G₀W₀@HSE06 run on monoclinic Bi2LaO4Cl (P21/c, no. 14), start: HSE06 finished: minimum direct energy gap Eg from HSE06-based G₀W₀ = 4.06 eV, excess of the smallest direct quasiparticle bandgap over the fundamental one in one-shot GW from HSE06 = 0.00 eV; vs expt.: band gap 2.79 eV (powder, optical absorption edge)
r2SCAN+rVV10 shifted to the HSE06 gap run on orthorhombic SnMgSrSe4 (Fdd2, no. 43) finished: direct absorption edge (α = 1 μm⁻¹) = 2.89 eV, calculated energy difference ΔE (absorption onset minus band gap) = 0.04 eV, direct absorption edge (α = 10 μm⁻¹) = 3.17 eV, absorption coefficient at 589 nm from direct transitions = 0.00 per μm, ideal solar cell efficiency for a 0.5 μm thick absorber with direct absorption only = 5.9 %
r2SCAN shifted to the HSE06 gap run on hexagonal LuSrGe4N7 (P63mc, no. 186) finished: refractive index at 589 nm (E ⊥ c) = 2.30, refractive index along the c axis at 589 nm = 2.32
r2SCAN meta-GGA run on monoclinic Rh2RuLa8 (C2/m, no. 12) finished: ρ × λ (worst axis) = 36.7 ×10⁻¹⁶ Ω m²
r2SCAN+rVV10 with HSE06 band edges run on Re(0001) on LiCl(001) (rock salt structure) finished: n-type Schottky barrier height = 3.85 eV
r2SCAN+rVV10 run on tetragonal Sn (P-4m2, no. 115) finished: total magnetic moment per atom = 0.00 μB per atom
rVV10 run on tetragonal Ga4BAs5 (I-4, no. 82), Ge_As (next to 4 Ga), 1 in 15 (remark: doubtful: it includes the strain energy of another functional's geometry) finished: energy of substitution = 1.10 eV
r2SCAN+rVV10 run on monoclinic TlKSiSe3 (C2/m, no. 12) finished: convex hull distance ΔE_hull = 0.0 meV/atom, E_coh per atom = 3.54 eV atom⁻¹, ρ = 4.77 g/cm³, formation energy with SOC = -0.818 eV atom⁻¹
r2SCAN+rVV10 run on MnGe6Se8 (R-3) finished: pressure coefficient of the band gap dE_g/dP = -165 meV/GPa, calculated ∂Eg/∂(ln V) = 3.75 eV, calculated direct-gap volume deformation potential aV = 3.35 eV, slope of ln(magnetic moment) vs. ln(volume) = -0.09, bulk modulus B = 22.7 GPa
r2SCAN+SOC run on tetragonal WMgSr2O6, p-type carriers finished: peak τ-scaled power factor σS²/τ at 300 K = 30 ×10¹⁰ W/(m K² s), peak τ-scaled power factor σS²/τ at 600 K = 54 ×10¹⁰ W/(m K² s), peak τ-scaled power factor σS²/τ at 900 K = 64 ×10¹⁰ W/(m K² s)
r2SCAN+U+rVV10 run on orthorhombic TiOCl (Pmmn, no. 59), at 600 K finished: median group velocity of heat-carrying phonons along the direction of lowest thermal conductivity = 1.9 km s⁻¹, median heat-carrier lifetime in the least thermally conductive direction = 24 ps
r2SCAN+rVV10 run on MnSnS4 (P2/m), +3% shear strain between [010] and [001] finished: mean nearest-neighbor separation = 2.402 angstrom, min. Sn–1NN distance = 2.516 angstrom, distance from tin to the furthest atom in its first coordination sphere = 2.560 angstrom